Formula; Symmetry; Case; lab value; Theory; Result
Ga1 Ge1 Re1; I4mm; -; -; r2SCAN; formation energy -0.04 eV/atom
C1 Pt1 Si1 Sn1; R3m; -; -; r2SCAN+rVV10; lowest ω_opt(Γ) (< 0 if imaginary) 96.10 cm⁻¹
Cd1 In4 Lu2 Sn1; I4/mmm; -; -; r2SCAN+rVV10; formation energy -0.41 eV/atom
rhombohedral sodium azide; -; -; -; mBJ; harmonic mean of the directional hole effective masses 2.908 mₑ
Fe1 Li2 O6 Te1; P-1; -; -; r2SCAN+U; formation energy -1.55 eV/atom
Bi1 Li1 Se2; R-3m; -; -; PBEsol, of the electrons alone, at long wavelengths; "refractive index 3.575; birefringence Δn 0.549"
Br1 Cs2 I1; R-3m; -; -; HSE06; "theoretical direct gap Eg^dir 4.86 eV; mass density 3.57 g cm⁻³; E_compound − E_competing phases 4 meV per atom"
α-zirconium; -; at 3 GPa; "Zr (P63/mmc) at ambient pressure: C44 = 32 GPa (single crystal, ultrasonic), transverse speed of sound = 2.3 km/s, Debye temperature = 291 K (calorimetric, low-temperature limit); Zr (hexagonal, P63/mmc) at ambient pressure: longitudinal speed of sound = 4650 m/s (298 K); Zr (α, hcp, P63/mmc) at ambient pressure: Poisson's ratio = 0.33 (polycrystal)"; PET-OMAD-S (machine-learned potential); "stiffness matrix element C44 25.03 GPa; Poisson's ratio from the Hill-averaged bulk and shear moduli 0.369; polycrystalline P-wave velocity 4.392 km/s; isotropic aggregate VS 2.001 km/s; θD from the mean sound velocity 240.6 K"
Ac2 Ca3 Sn3; P63/mcm; -; -; r2SCAN+rVV10; magnetic moment 0.00 μB/atom
Au2 Lu1; I4/mmm; -; -; CHGNet 0.3.0 (machine-learned potential); "Hill shear modulus 17.43 GPa; Young's modulus (Voigt–Reuss–Hill average) 49.46 GPa; stiffness matrix element C11 104.5 GPa; stiffness matrix element C12 87.84 GPa; stiffness matrix element C13 95.23 GPa; stiffness matrix element C33 200.8 GPa"
marcasite-type iron diselenide; -; +1.2% biaxial strain in the (100) plane; unstrained FeSe2 (Pnnm): band gap = 0.9 eV; HSE06; theoretical bandgap energy 1.56 eV
Cu1 P2 Y1 Zn1; P3m1; -; -; r2SCAN, of the electrons alone; "refractive index 3.950; birefringence Δn 0.167"
α-titanium; P63/mmc; +1.6% biaxial strain in the (0001) plane; -; PET-MAD-S 1.6 (machine-learned potential); lowest ω_opt(Γ) (< 0 if imaginary) 113.0 cm⁻¹
CdGeN2 (cadmium germanium nitride); R-3m; -; -; PBEsol; formation energy 0.23 eV/atom
antifluorite dirubidium selenide; -; -; -; HSE06; theoretical Eg (direct) 3.128 eV
Co1 F4 Li2; Imma; -; -; r2SCAN+U; "largest local moment 2.62 Bohr magnetons; volume magnetization μ0M 0.00 T; min(E_non-FM) − EFM 0.0 meV per magnetic atom"